amorphous Ge34As26Se40 / r²SCAN+rVV10 (remark: a learned potential made the glass; this method failed its lab check; its conductivities tend to be low) / 600 K thermal conductivity by the Allen-Feldman (AF) method: 0.183 W/m·K
Ga1 La2 O7 Sb1 [Imma] / r2SCAN meta-GGA / n(O 2p) per atom summed over filled states: 4.9 / occupied O 2p band center relative to the valence band maximum: -2.22 eV
Co3 Mn1 Si4 [R3] / r2SCAN meta-GGA / theoretical energy band gap: 0.00 eV
As4 Cu2 Ge1 Sn1 [I-4] / r2SCAN meta-GGA / density of states at the Fermi level with spin-orbit coupling: 0.53 per eV per atom
Ag2 Bi2 Ca1 Yb1 [P3m1] / r²SCAN+rVV10 / volume: 25.8 Å3/atom
Cu3 Nb2 Zn1 [P6$_{3}$/mmc] / r2SCAN meta-GGA / shear modulus G: 79.0 GPa / Young's modulus (Y): 206 GPa / Poisson's coefficient ν: 0.30 / theoretical density: 8.79 g/cm3 / bulk modulus B: 173 GPa / A^U: 0.01
chalcopyrite copper gallium sulfide, -0.75% equibiaxial strain in (001) / GGA-PBEsol (remark: without LO-TO splitting) / top zone-centre optical mode: 360 cm^-1 [experimental value: unstrained CuGaS2 (chalcopyrite, I-42d): highest zone-centre phonon = 372 cm⁻¹ (Raman spectroscopy)]
Au2 Bi1 Sb2 [R-3m] / r²SCAN+rVV10 / elastic constant C$_{11}$: 97.4 GPa / elastic constant C$_{12}$: 62.0 GPa / elastic constant C$_{13}$: 67.8 GPa / elastic constant C$_{33}$: 86.6 GPa / elastic constant C$_{44}$: 5.7 GPa / elastic constant C$_{14}$: 8.4 GPa
Rh3 W1 [Pmmn], (001)-oriented surface, film thickness 4.7 Å / GGA-PBEsol / electronic DOS in a window of about ±0.2 eV centered on the Fermi energy: 1.477 states/eV per atom
CaY3In4 [R-3m] / r2SCAN meta-GGA / plasma frequency ω$_{p}$: 3.50 eV / Fermi velocity v$_{F}$ (rms): 4.86 ×10⁵ m/s / ρ$_{0}$ × λ: 22.8 ×10⁻¹⁶ Ω m² / lowest plasma frequency ω$_{p}$: 3.44 eV / maximum plasma frequency: 3.61 eV / ρ × λ (best axis): 20.3 ×10⁻¹⁶ Ω m²
Bi1 Ca2 Ho1 Mn4 O12 [Pm], double counting: fixed, bands: pbesol, kelvin: 600 / PBEsol+DMFT at 600 K with a fixed double counting, paramagnetic, with an assumed rate for phonons / DMFT-calculated dc resistivity in the PM phase at 600 K: 494 μΩ·cm / paramagnetic DMFT Seebeck coefficient at 600 K: -15.8 uV/K
C$_{32}$H$_{24}$N$_{2}$O$_{2}$ [C2] / r²SCAN+rVV10 / N quadrupolar coupling constant C$_{Q}$ (absolute value): 3.52 MHz / N NQR frequency ν$_{NQR}$ (highest line): 2.71 MHz
Nb1 Ni2 [Immm] / LDA (VWN) / theoretical energy band gap: 0.00 eV
Ba1 Ca1 Cr1 F7 [P2/c] / HSE06 hybrid DFT / theoretical energy band gap: 5.96 eV
As1 Li1 O1 U1 [P4/nmm] / r2SCAN meta-GGA / volume: 16.6 Å3/atom
Bi1 Sc1 Se3 [R3m] / r²SCAN+rVV10 / mean on-site force constant Φ$_{ii}$ of Bi: 107 N/m / mean on-site force constant Φ$_{ii}$ of Sc: 110 N/m / mean on-site force constant Φ$_{ii}$ of Se: 91 N/m
glaserite-type Na$_{3}$Fe(PO$_{4}$)$_{2}$, T = 300 K / r²SCAN+U / frequency at which the normalised accumulated lattice thermal conductivity for 100 nm crystallites reaches 50%: 78 cm^-1 / frequency at which the normalised accumulated lattice thermal conductivity for 100 nm crystallites reaches 90%: 297 cm^-1
Co3 Fe1 Mn1 Ni3 [Cccm], -2% equibiaxial strain in (001) / r2SCAN meta-GGA / longest center-to-vertex distance in the Fe coordination polyhedron: 2.528 Å / (001) out-of-plane strain: 2.648 %
Ba1 Be1 Ge1 O4 [Cm] / GGA-PBEsol / formation energy per atom: -2.48 eV/atom
ilmenite silver antimonate / r2SCAN meta-GGA / zz component of the Ag electric-field-gradient tensor in its principal axis system: -0.15 ×10²¹ V/m² / asymmetry parameter η of the Ag EFG tensor: 0.00 / zz component of the Sb electric-field-gradient tensor in its principal axis system: 3.93 ×10²¹ V/m² / asymmetry parameter η of the Sb EFG tensor: 0.00 / Sb quadrupolar coupling constant C$_{Q}$ (absolute value): 51.6 MHz / Sb NQR frequency ν$_{NQR}$ (highest line): 15.5 MHz
Cs2 O12 Pa1 Te3 [R-3m] / r2SCAN meta-GGA / n(Cs 5p) per atom summed over filled states: 6.0 / cesium 5p band centre (filled states only, Fermi level at zero): -8.60 eV / n(Pa 6d) per atom summed over filled states: 1.6 / protactinium 6d band centre (filled states only, Fermi level at zero): -5.49 eV / n(Pa 5f) per atom summed over filled states: 1.5 / protactinium 5f band centre (filled states only, Fermi level at zero): -4.05 eV
Ti3MoGe4Sb4 [C2/m] / r2SCAN meta-GGA / formation energy per atom: -0.36 eV/atom
Ag1 Sn1 Y2 [P4/mmm] / PET-OMAD-S (machine-learned potential) / lowest zone-center optical phonon frequency (negative if imaginary): 42.06 cm^-1
Ca2 Ni12 Si7 [P-6] / HSE06 hybrid DFT / theoretical energy band gap: 0.00 eV